alpha-SnSe
functional: AM05, Reuss's bound, as under hydrostatic pressure
incompressibility: 29 GPa
experimental value: bulk modulus = 39.8 GPa (GeS-type orthorhombic (Phase I), powder, 300 K, EOS fit to synchrotron XRD P-V data)

ordered ZnSe0.5S0.5 (P-42c, No. 112)
functional: r2SCAN+rVV10
incompressibility: 74 GPa